Simulation summary

Ni₇V₃ (C2/m, no. 12) by DFT-r2SCAN → net magnetic moment μ 0.30 Bohr magnetons per atom
KV4(P4O13)(PO4)(P2O7) (P-1) by r2SCAN+U → net magnetic moment μ 0.00 Bohr magnetons per atom
GaFe₂ (P6̄2m, no. 189) by DFT-r2SCAN → net magnetic moment μ 1.74 Bohr magnetons per atom
NaGeTaO₅ (C2/c, no. 15) by SCAN → net magnetic moment μ 0.00 Bohr magnetons per atom
InSrCl₃ (Cmcm, no. 63) by rev-vdW-DF2 → net magnetic moment μ 0.00 Bohr magnetons per atom
UPS (P4/nmm, no. 129) by HSE12s → net magnetic moment μ 0.66 Bohr magnetons per atom [experiment: saturation moment per atom 0.3467 μB (5 K, spontaneous moment from easy-axis magnetisation)]
PdCo₂Fe₄Mn (P4/mmm, no. 123) by DFT-r2SCAN → net magnetic moment μ 2.43 Bohr magnetons per atom
high-pressure cubic palladium(II) fluoride by DFT-r2SCAN → net magnetic moment μ 0.00 Bohr magnetons per atom
Ti₄CaTe₈ (R3̄m, no. 166) by r2SCAN+rVV10 → net magnetic moment μ 0.00 Bohr magnetons per atom
KCrP2Se4S3 (C2) by r2SCAN+rVV10 → net magnetic moment μ 0.00 Bohr magnetons per atom
PbNi₉Fe₂ (P4/mmm, no. 123) by PBEsol+SOC → net magnetic moment μ 0.85 Bohr magnetons per atom
SnCs₄Ge₈ (P1, no. 1) by DFT-r2SCAN → net magnetic moment μ 0.00 Bohr magnetons per atom
Pt₂CrV (P4/mmm, no. 123) by DFT-r2SCAN → net magnetic moment μ 0.33 Bohr magnetons per atom
CoPt2Pd (P4/mmm), spins up-down-up-down by OFR2 → net magnetic moment μ 0.00 Bohr magnetons per atom
Fe₃MnP₂ (Pmc2₁, no. 26) by DFT-r2SCAN → net magnetic moment μ 1.18 Bohr magnetons per atom
AgTeO4 (P2/m) by r2SCAN+rVV10 → net magnetic moment μ 0.00 Bohr magnetons per atom
lithium metavanadate (LiVO₃) (R3c, no. 161) by r2SCAN+rVV10 → net magnetic moment μ 0.00 Bohr magnetons per atom
Zr₄VS₆Se₄ (P3m1, no. 156) by HISS → net magnetic moment μ 0.07 Bohr magnetons per atom
Al₅SiAs₄ (R3m, no. 160) by DFT-r2SCAN → net magnetic moment μ 0.00 Bohr magnetons per atom
Fe₄LaCaGe₄ (P4/mmm, no. 123) by DFT-HSE06 → net magnetic moment μ 1.20 Bohr magnetons per atom
IrFrO₃ (P6₃/mmc, no. 194) by DFT-r2SCAN → net magnetic moment μ 0.00 Bohr magnetons per atom
SnBaN₂ (P2₁2₁2₁, no. 19) by r2SCAN+rVV10 → net magnetic moment μ 0.00 Bohr magnetons per atom
SnB12Cl12 (R3) by DFT-r2SCAN → net magnetic moment μ 0.00 Bohr magnetons per atom
ScTa3N6 (Ia-3) by r2SCANh → net magnetic moment μ 0.00 Bohr magnetons per atom
Ni₇Co₃ (C2/m, no. 12) by DFT-r2SCAN → net magnetic moment μ 1.08 Bohr magnetons per atom
FeLiKCl₄ (P2₁, no. 4) by r2SCAN+U+rVV10 → net magnetic moment μ 0.00 Bohr magnetons per atom
CoSb2O3Br2 (P-1) by r2SCAN+U+rVV10 → net magnetic moment μ 0.00 Bohr magnetons per atom
ScCu₂Bi₂O₄S₂ (I4/mmm, no. 139) by r2SCAN+rVV10 → net magnetic moment μ 0.00 Bohr magnetons per atom
TaNi2Al, (110) film, about 13 Å thick, with Fe for the outermost Ni by DFT-r2SCAN → net magnetic moment μ 0.27 Bohr magnetons per atom
silver metasilicate (Ag₂SiO₃) (P2₁2₁2₁, no. 19) by DFT-HSE06 → net magnetic moment μ 0.00 Bohr magnetons per atom
NiP (Pbca) by DFT-r2SCAN → net magnetic moment μ 0.00 Bohr magnetons per atom
Ni₂Co₂Fe (R3m, no. 160), -0.75% biaxial strain in the (0001) plane by DFT-PBEsol → net magnetic moment μ 1.34 Bohr magnetons per atom